DFT results

compound & symmetry & system & method & average volume per atom [Å^3/atom] & experimental value \\
\hline
Ca$_3$Pd$_4$Bi$_8$ & Pbam, no. 55 & - & r²SCAN+rVV10 & 26 & volume 25.50 Å³/atom (diffraction) \\
LaOs$_3$IrSb$_{12}$ & R$\bar{3}$, no. 148 & - & r²SCAN & 24 & - \\
Sn6Te5Se & C2/m & - & r²SCAN+rVV10 & 31 & - \\
Ac$_3$Ni$_2$GaO$_9$ & P$\bar{3}$m1, no. 164 & - & r²SCAN+U & 12 & - \\
La$_2$NCl$_2$F & Ibam, no. 72 & - & r²SCAN & 20 & - \\
Rb$_2$MgBr$_4$ & I4/mmm, no. 139 & - & r²SCAN+rVV10 & 33 & - \\
AlB$_2$N$_3$ & Cm, no. 8 & under uniaxial strain of -2% in the [100] direction & SCAN+rVV10 & 8 & - \\
C$_{10}$H$_8$N$_2$S & P$\bar{1}$, no. 2 & under an applied pressure of 4.5 GPa & r²SCAN+D3(BJ)-ATM & 8 & C10H8N2S (P-1) at ambient pressure: volume 10.49 Å³/atom (120 K, diffraction) \\
C$_{17}$H$_{15}$N$_2$O$_2$ & Cc, no. 9 & - & r²SCAN+rVV10 & 9 & - \\
NaMg$_{15}$Hf$_{15}$VB$_{64}$ & P6/mmm, no. 191 & - & r²SCAN & 10 & - \\
TiWGe$_2$Si$_2$ & F222, no. 22 & - & BEEF-vdW & 15 & - \\
Al2SSeTe & P1 & - & r²SCAN & 27 & - \\
Cs$_3$ScF$_6$ & Fm$\bar{3}$m, no. 225 & - & PET-MAD-S 1.6 (machine-learned potential) & 22 & - \\
Ti$_3$Sn & Pm$\bar{3}$m, no. 221 & - & SevenNet-l3i5 (machine-learned potential) & 18 & - \\
LiCo$_2$Cl$_6$ & C2/c, no. 15 & - & r²SCAN+U+rVV10 & 23 & - \\
Ba$_3$AgGa$_4$ & Pmmn, no. 59 & - & r²SCAN & 30 & - \\